DFT results

We ran hybrid DFT (HSE06) on monoclinic YSnF7 (No. 4) and found that its theoretical direct gap E_g^dir is 7.51 eV.
We ran hybrid DFT (HSE06) on Cs2TlBiCl6 (Fm-3m) and found that its theoretical direct gap E_g^dir is 2.48 eV.
When CaLu2O4 (Pnma) is calculated with hybrid DFT (HSE06), the theoretical direct gap E_g^dir is 5.32 eV.
We ran hybrid DFT (HSE06) on orthorhombic ordered MgHf0.5Zr0.5N2 (No. 74) and found that its theoretical direct gap E_g^dir is 1.77 eV.
We ran hybrid DFT (HSE06) on rhombohedral ThVN3 (No. 161) and found that its theoretical direct gap E_g^dir is 2.13 eV.
When cubic Ba2SnPoO6 (No. 225) is calculated with hybrid DFT (HSE06), the theoretical direct gap E_g^dir is 3.84 eV and the density is 7.49 g cm⁻³.
We ran hybrid DFT (HSE06) on tetragonal lithium fluoride (No. 136) and found that its theoretical direct gap E_g^dir is 9.84 eV. Measurements on LiF (Fm-3m) find a band gap of 13.7 eV (single crystal, optical absorption).
We ran hybrid DFT (HSE06) on hexagonal Cs3Li2SnAs3 (No. 189) and found that its theoretical direct gap E_g^dir is 1.61 eV and its theoretical energy gap including spin-orbit interaction is 1.44 eV.
When vacancy-ordered double perovskite rubidium hexabromotellurate is calculated with hybrid DFT (HSE06), the theoretical direct gap E_g^dir is 2.72 eV.
When cubic LaB3C3 (No. 223) is calculated with DFT (PBE), the theoretical direct gap E_g^dir is 1.52 eV.
We ran hybrid DFT (HSE06) on rhombohedral SrPbSnI6 (No. 160) and found that its theoretical direct gap E_g^dir is 3.14 eV.
When tetragonal rubidium tetrafluoroborate (No. 141) is calculated with r2SCAN+rVV10, the theoretical direct gap E_g^dir is 8.43 eV.
We ran hybrid DFT (HSE06) on monoclinic Bi2Hf5S13 (No. 12) and found that its theoretical direct gap E_g^dir is 1.72 eV.
When hexagonal LiSnN (No. 186) is calculated with DFT (r2SCAN), the theoretical direct gap E_g^dir is 1.77 eV.
When rhombohedral SrLaSn2As3 (No. 160) is calculated with hybrid DFT (HSE06), the theoretical direct gap E_g^dir is 0.20 eV.
We ran hybrid DFT (HSE06) on orthorhombic RaZnOS (No. 63) and found that its theoretical direct gap E_g^dir is 3.30 eV.
We ran hybrid DFT (HSE06) on orthorhombic LaAgO3 (No. 62) and found that its theoretical direct gap E_g^dir is 1.73 eV.
When orthorhombic Br3Cl (No. 28) is calculated with hybrid DFT (HSE06), the theoretical direct gap E_g^dir is 2.98 eV.
When monoclinic Zn3AsBr3 (No. 6) is calculated with hybrid DFT (HSE06), the theoretical direct gap E_g^dir is 2.16 eV.
When monoclinic CoFe5O8 (No. 13) is calculated with r2SCAN+U, the theoretical direct gap E_g^dir is 1.13 eV.
We ran DFT (r2SCAN) on tetragonal Sm2MoSiO8 (No. 82) (remark: 4f levels left out) and found that its theoretical direct gap E_g^dir is 2.73 eV.
We ran hybrid DFT (HSE06) on orthorhombic ordered Mg0.5Cd0.5F2 (No. 36) and found that its theoretical direct gap E_g^dir is 6.14 eV.
We ran hybrid DFT (HSE06) on NbO2F (Cc) and found that its theoretical direct gap E_g^dir is 4.10 eV. In experiments on NbO2F (alloy, Pm-3m), the band gap is 3.2 eV.
We ran hybrid DFT (HSE06) on HgSCN (Pnnm) and found that its theoretical direct gap E_g^dir is 2.53 eV.
When TiNb2Br6 (P1) is calculated with hybrid DFT (HSE06), the theoretical direct gap E_g^dir is 1.36 eV.
When KBr2Cl (P21/m) is calculated with hybrid DFT (HSE06), the theoretical direct gap E_g^dir is 2.95 eV.
When rhombohedral La2TeF4 (No. 166) is calculated with r2SCAN+rVV10, the theoretical direct gap E_g^dir is 2.45 eV.
We ran DFT (r2SCAN) on hexagonal Ba3NiFe2O9 (No. 194) and found that its theoretical direct gap E_g^dir is 1.19 eV.
We ran r2SCAN+rVV10 on HgCdSiTe4 (Pc) and found that its theoretical direct gap E_g^dir is 1.38 eV.
When orthorhombic Sc(CN2)F (No. 47) is calculated with hybrid DFT (HSE06), the theoretical direct gap E_g^dir is 4.07 eV, the density is 2.41 g cm⁻³ and the formation energy with respect to competing phases is 20 meV per atom.
When tetragonal RbTlGeO4 (No. 82) is calculated with hybrid DFT (HSE06), the theoretical direct gap E_g^dir is 3.34 eV and the density is 5.32 g cm⁻³.
When tetragonal LaHTe (No. 129) is calculated with hybrid DFT (HSE06), the theoretical direct gap E_g^dir is 0.55 eV.